DFT results

Pd3Pb2Se2 [No. 166] by PBEsol, fully quasi-harmonic => mean linear thermal expansion coefficient at room temperature (full QHA, PBEsol) 19.3 ×10⁻⁶ K⁻¹
YZn3P3 [No. 160] by r2SCAN => clamped-ion dielectric permittivity ε(∞) 11.90, wavenumber of the lowest optical phonon at the Γ point -5 1/cm, frequency of the highest optical mode at the Γ point (LO–TO splitting included) 368 1/cm
ZnP2O6 [No. 15] by PBE => cell volume per atom 12 A^3/atom [experiment: volume = 11.31 Å³/atom (diffraction)]
Fe(IO3)3 [No. 173] by r2SCAN => mass density 4.93 g cm⁻³, formation energy with respect to competing phases -39 meV per atom, energy of cohesion 3.16 eV/atom [experiment: Fe(IO3)3 (phase not stated): density = 4.8 g/cm³ (293 K)]
Sm2O2Se [No. 164] by r2SCAN => mass density 7.31 g cm⁻³, formation energy with respect to competing phases -114 meV per atom
CrI2 [P63/mcm] by r2SCAN+rVV10 => theoretical bandgap 0.0 eV
MnCl [No. 166] by r2SCAN => E_form -1.0 eV/atom
SrZnF4 [No. 88] by HSE06 (remark: without LO-TO splitting) => highest optical phonon frequency at Γ 473 1/cm
Bi2O3 [No. 15] by r2SCAN+rVV10 => cell volume per atom 16 A^3/atom [experiment: Bi2O3 (P-421c): volume = 16.91 Å³/atom (diffraction)]
Ru, under an applied pressure of 1.5 GPa by GFN1-xTB (tight binding) => cell volume per atom 14 A^3/atom [experiment: Ru (P63/mmc) at ambient pressure: volume = 13.55 Å³/atom (diffraction)]
PtSnO2 [No. 166], cell parameters taken from PtCoO2 by r2SCAN => average nearest-neighbor distance 1.893 Å, average Sn-site bond length (6 nearest neighbors) 1.971 Å
Mn4FeNi5 [No. 83] by r2SCAN => net spin moment 2.3 μB/atom
Sr2ReO5 [C2/m] by r2SCAN (remark: the magnetic order is undecided) => maximum on-site magnetic moment 0.32 μ_B, μ_0M_s 0.00 T, absolute spin polarisation at the Fermi level 0.0 %, energy of the lowest non-ferromagnetic order relative to the ferromagnetic state -2 meV per magnetic atom
CdInV2O6 [No. 31] by r2SCAN => mass density 6.62 g cm⁻³, formation energy with respect to competing phases 51 meV per atom, energy of cohesion 5.13 eV/atom, DOS at EF 0.18 per eV per atom
perovskite KMgF3 [No. 221] by r2SCAN => cell volume per atom 13 A^3/atom [experiment: volume = 12.70 Å³/atom (diffraction)]
KNa2Sb [No. 225] by r2SCAN => E_form -0.6 eV/atom
NaSiO [No. 164] by r2SCAN => mass density 2.41 g cm⁻³, formation energy with respect to competing phases 203 meV per atom, energy of cohesion 4.38 eV/atom, DOS at EF 0.07 per eV per atom
Re2OsC [No. 164] by r2SCAN => E_form 0.1 eV/atom
Hf2NbWO8 [P1], 1 + 1 superlattice by MACE-MPA-0 (machine-learned potential) => cell volume per atom 12 A^3/atom
CsAgF5 [No. 123] by HSE06 => theoretical minimum direct energy gap 1.31 eV
ordered HgS0.5Se0.5 [No. 156], +1% [0001] uniaxial strain by r2SCAN => lowest Γ-point phonon frequency excluding acoustic modes (imaginary reported as negative) 19.56 1/cm
NaSbF6 [Fm-3m], at 3 GPa by PBEsol => lowest Γ-point phonon frequency excluding acoustic modes (imaginary reported as negative) -68.44 1/cm
β-cristobalite SiO2 [No. 122] by PBEsol => cell volume per atom 15 A^3/atom [experiment: SiO2 (P3221): volume = 12.55 Å³/atom (diffraction)]
Ru2IrSb3S3 [Pc] by PBE => net spin moment 0.0 μB/atom